First-principles data

As measured, NaCrSi2O6 (C2/c) has a bulk modulus of 127.5 GPa (single crystal, single-crystal X-ray P-V data to 9.28 GPa). MS2 gives NaCrSi₂O₆ pyroxene a bulk elastic modulus of 131 GPa. vdW-DF-cx gives Zr2Si3 (Fdd2) (remark: doubtful: it includes the strain energy of another functional's geometry) a formation enthalpy of -0.69 eV per atom. r2SCAN gives Tb₂Sn₂O₇ (Fd3̄m, cubic) an ε∞ of 4.05, a lattice contribution to the static dielectric constant of 14.1, a refractive index of 2.01, an optical birefringence of 0.000, a sub-bandgap reflectance of 0.113 and an electronic polarizability of 17.0 Å³ per formula unit. r2SCAN+rVV10 gives GeNbTe6 (C2/m) a Nb quadrupolar coupling constant CQ (absolute value) of 51.8 MHz and a Nb NQR frequency ν_NQR (highest line) of 8.42 MHz. LDA predicts that a neutral Pᵢ center in La₈AsP₃Te₄ (R3̄m, rhombohedral) (relative to the pure elements, supercell of 32 atoms) (remark: doubtful: it includes the strain energy of another functional's geometry) has a formation energy E_f of 1.01 eV. r2SCAN gives Hf₃NiGe₃ (C2/m, monoclinic) a ρλ figure of merit along the worst transport axis of 29.7 ×10⁻¹⁶ Ω m². r2SCAN predicts that Co₆Ni₃Ir (P2₁/m, monoclinic) has an electronic density of states N(EF) with SO coupling of 0.62 per eV per atom and a spin-orbit-corrected cohesive energy E_coh of 4.80 eV per atom. HSE06 predicts that TiTaSb (I4/mmm) (+1.8% shear strain between [001] and [110]) has a calculated electronic band gap of 0.00 eV. r2SCAN+rVV10 predicts that KGaGe₂F₈ (P1̄, triclinic) has a formation enthalpy of -2.60 eV per atom. r2SCAN + spin-orbit coupling gives Bi3InTe6 (R3m) (remark: The undoped crystal's own electrons and holes change the coefficient by 10 μV/K or more up to 10¹⁹ per cm³ at 300 K, up to 10²⁰ at 600 K and up to 10²⁰ at 900 K, and the second set's often at heavier doping and lower temperature too. Those values, of which some even have their sign reversed, hang on the gap, and on giving electrons and holes the same relaxation time. r2SCAN usually makes a gap too narrow. HSE06 gives these bands a gap of 0.03 eV) an undoped a-axis Seebeck coefficient at 300 K of -62 μV/K, an undoped a-axis Seebeck coefficient at 600 K of -73 μV/K, an undoped a-axis Seebeck coefficient at 900 K of -91 μV/K and a c-axis Seebeck coefficient αc (undoped, T = 600 K) of 33 μV/K. HSE06 gives the (010) face of Na₅VO₅ (Pbcm, orthorhombic) (outermost layer O, subsurface O and 3 Na, from the bulk band edges) a surface IP of 5.27 eV. r2SCAN predicts that Sc₂NiRu (P4/mmm, tetragonal) has a bulk elastic modulus of 136 GPa.